Computed values

We ran rVV10 on an isolated sheet of InGaSe3 (P21/m) (2 layers) and found that its cleavage energy is 0.06 J/m2.

We ran r2SCAN meta-GGA on Li2Ca2Si2O7 (P6122) and found that its volume is 11.8 Å³/atom. As measured, it has a volume of 11.90 Å³/atom (295 K, diffraction).

We ran r2SCAN+rVV10 on LiHI (Immm) and found that its electron mass (along a) is 0.47 m_e, its electron mass (along b) is 0.48 m_e and its electron mass (along c) is 1.6 m_e.

When Mn3O5F (C2/m) is calculated with HSE06 hybrid DFT, the sizes of the largest moments within atomic spheres (Mn) is 3.36 μB and the sizes of the largest moments within atomic spheres (O) is 0.11 μB.

We ran r2SCAN meta-GGA on MoPt9Zn2 (P4/mmm) and found that its site moments (Mo) is 0.39 μB.

When C5H7N2O3PZn (P21/c) is calculated with r2SCAN+rVV10, the mean Bader charge (Zn) is 1.36 e, the mean Bader charge (C) is 0.30 e, the mean Bader charge (P) is 3.67 e, the mean Bader charge (O) is -1.52 e, the mean Bader charge (N) is -1.33 e and the mean Bader charge (H) is 0.10 e.

We ran r2SCAN+rVV10 on a-Ga–As–Se (19 at.% Ga, 36 at.% As and 45 at.% Se) (remark: a learned potential made the glass) and found that its mean Born charge (As) is 0.69 e, its mean Born charge (Ga) is 2.54 e and its mean Born charge (Se) is -1.64 e.

We ran HSE06 hybrid DFT on Co on the Mg site in MgGeN2 (Cm) (site 2a at 0 0 0) (remark: further charges may be stable) and found that its transition level above valence band (+1/0) is 0.57 eV and its transition level below conduction band (+1/0) is 2.19 eV.

We ran r2SCAN meta-GGA on YCoSi2 (Cmcm) and found that its states at the Fermi level per eV per atom of its element (Y 4d) is 0.48, its states at the Fermi level per eV per atom of its element (Co 3d) is 0.68 and its states at the Fermi level per eV per atom of its element (Si 3p) is 0.21.

We ran HSE06 hybrid DFT on VAu3 (Pm-3m) and found that its energy of formation is -0.14 eV/atom.

We ran HSE06 + SOC on Hf2N2S (P-3m1) and found that its undoped Seebeck coefficient (a, 900 K) is -364 μV/K and its undoped Seebeck coefficient (c, 900 K) is 391 μV/K.

We ran HSE06 + SOC on p-type transport in AgCd2GaSe4 (I-42m) and found that its highest power factor over relaxation time (with a coefficient of at least 100 microvolt per K, 300 K) is 7.2 ×10¹⁰ W/(m K² s).